DFT results

α-gallia (R-3c)
functional: PBE0, of the electrons alone, at long wavelengths
birefringence: 0.029
refractive index (RI): 1.956
lab value: Ga2O3 (R-3c): refractive index 2.01 (film, 269 nm, at 633 nm, spectroscopic ellipsometry)

strontium zinc oxide (SrZn2O3) (Cmc2_1)
functional: r2SCANh, of the electrons alone, at long wavelengths
birefringence: 0.024
refractive index (RI): 1.883

calcium praseodymium chromium oxide (CaPrCrO4) (Cmc2_1)
functional: HSE06, on the structure from r2SCAN+U, of the electrons alone, at long wavelengths
birefringence: 0.031
refractive index (RI): 2.084

strontium rhodium molybdenum oxide (Sr2RhMoO6) (I4/m)
functional: HSE06, on the structure from r2SCAN+U, of the electrons alone, at long wavelengths
birefringence: 0.045
refractive index (RI): 2.544